Calculated properties

## rorisite (CaFCl) (P4/nmm, tetragonal), (001) biaxial strain, ε = +3%
GGA-PBEsol results
cell length a: 3.967 Å
c: 6.515 Å
density ρ: 3.062 g/cm3
avg. NN distance rNN: 2.541 Å
distance from calcium to the closest atom in its first coordination shell: 2.359 Å
longest center-to-vertex distance in the Ca coordination polyhedron: 2.359 Å
experimental value: unstrained CaFCl (P4/nmm): a = 3.894, c = 6.818 Å (diffraction)

## KGe2N3 (Cmc2_1, orthorhombic)
r²SCAN results
volume per atom: 13.1 A^3/atom

## Ho5In3 (I4/mcm, tetragonal)
r²SCAN results
formation energy: -0.50 eV atom⁻¹

## Ba2ZrPbO6 (Fm-3m), -2% biaxial strain in the (111) plane
GGA-PBEsol results
static dielectric constant ε0: 44.0

## PbBiInSe3 (P3m1)
r²SCAN results
density ρ: 7.29 g/cm3
decomposition energy ΔEd (compound minus competing phases): 80 meV/atom
cohesive energy Ec: 3.02 eV atom⁻¹

## HCl (R3)
r2SCAN+rVV10 results
density ρ: 1.52 g/cm3
decomposition energy ΔEd (compound minus competing phases): 26 meV/atom
cohesive energy Ec: 2.43 eV atom⁻¹
experimental value: HCl (cubic, Fm-3m): density = 1.48 g/cm³ (98.36 K)

## WMoCSi (P3m1, trigonal)
r²SCAN results
in-plane ρλ product: 20.83 10⁻¹⁶ Ω m²
ρλ along the c-axis: 11.32 10⁻¹⁶ Ω m²

## Sb3AlP4 (P-4m2, tetragonal)
PET-OMAD-S (machine-learned potential) results
wavenumber of the lowest-lying optical phonon at the Brillouin zone centre (negative if imaginary): -66.14 cm^-1